At the r²SCAN+rVV10 level, Cs2AgInCl6 double perovskite in Fm-3m (remark: without LO-TO splitting) shows a maximum zone-center phonon frequency (no LO-TO splitting) of 293 cm⁻¹. In experiments on it, the highest zone-centre phonon is 298 cm⁻¹ (powder, Raman spectroscopy).

According to r²SCAN + SOC, conduction-band electrons in iridarsenite (iridium diarsenide) in P2_1/c (remark: The undoped crystal's own electrons and holes change the coefficient by 10 μV/K or more up to 10¹⁹ per cm³ at 900 K, and the second set's often at heavier doping and lower temperature too. Those values hang on the gap, and on giving electrons and holes the same relaxation time. r2SCAN usually makes a gap too narrow. HSE06 gives these bands a gap of 1.28 eV) has a max. power factor/τ (Seebeck magnitude ≥ 100 μV/K, T = 300 K) of 5.3 ×10¹⁰ W/(m K² s).

According to r²SCAN with HSE06 band edges, GaAg2BSe4 in I-4 has a Fermi-level limit for hole doping measured upward from the top of the valence band of -0.24 eV and an n-type doping limit below the CBM of 1.12 eV.

According to r²SCAN+rVV10, a-Ge20Se20Te60 (remark: a learned potential made the glass) has a mass density ρ_m of 5.150 g/cc, an elastic modulus of 18.1 GPa, a mean coordination number of 2.47, a mean bond length of 2.614 Å and an E_form of 0.00374 eV per atom.

According to r²SCAN+rVV10 with HSE06 band edges, orthorhombic Ir2Si(100) on a cubic SiGe(110) substrate (remark: this method failed a lab check: a barrier's change between two metals on one substrate) has an n-type SBH of 0.89 eV and a p-type SBH of 0.12 eV.

At the r²SCAN with HSE06 band edges level, interstitial H in ZnAlAsS in R3m (in the growth that favours it most) shows a formation energy at the VBM for charge state +1 of 1.16 eV and a formation energy at the VBM for charge state -1 of 3.31 eV.

According to r²SCAN, La5O2NS4 in C2/m (absolute temperature 600 K) has a lattice thermal conductivity (k_L) of 1.6 W/(m·K), an isotopically pure lattice thermal conductivity of 1.6 W/(m·K), a lattice thermal conductivity including grain-boundary scattering (100 nm grains) of 1.3 W/(m·K), a lattice thermal diffusivity of 0.88 mm²/s, a constant-volume heat capacity of 1.82 MJ/(m³ K) and an anharmonic phonon linewidth as a percentage of phonon frequency (weighted by heat capacity) of 5.0.

At the r²SCAN+U level, WFeMg2O6 in P2_1/c shows a nearest-neighbour W–O distance of 1.91 Å, a nearest-neighbour Fe–O distance of 1.97 Å and a nearest-neighbour Mg–O distance of 2.04 Å.

At the r²SCAN level, NiIr3Ga4 in I4/mmm shows a (ρλ)_max (worst transport axis) of 18.5 ×10⁻¹⁶ Ω m².

At the r²SCAN level, La4Ge2Sb in I-42d shows a Curie–Weiss θ of 35 K.

According to r²SCAN, Zr8Hf in P6/mmm has a G of 53.9 GPa, a Young's modulus E of 137 GPa, a negative ratio of transverse to axial strain of 0.27, a mass per unit volume of 7.29 g/cc, a B of 99.4 GPa and an A^U of 0.29.

According to r²SCAN+U and HSE06, NaCaMn2H2P3O12 in C2/c has a highest polar longitudinal optical phonon frequency of 2711 cm⁻¹.

According to r²SCAN+rVV10 with HSE06 band edges, cubic Lu2Ti2O7(110) covered by monoclinic HfS3(001) has a VBM of HfS3 relative to Lu2Ti2O7 of 0.225 eV and a CBM of HfS3 relative to Lu2Ti2O7 of -2.11 eV.

At the vdW-DF2 level, RhMo2Ti2 in I4/mmm (remark: doubtful: it includes the strain energy of another functional's geometry) shows a formation energy from the elements of -0.42 eV per atom.

At the r²SCAN and HSE06 level, GaRuSbO6 in P42nm shows a k²_max (thickness-shear mode) of 0.1 %, a largest effective transverse piezoelectric coefficient of a clamped film of 0.12 C/m² and a highest piezoelectric harvester figure of merit of 0.12 GPa.

According to GGA-PBEsol, Cu3AgCd2Si2S4Te4 in C2 has a formation energy from the elements of -0.28 eV per atom.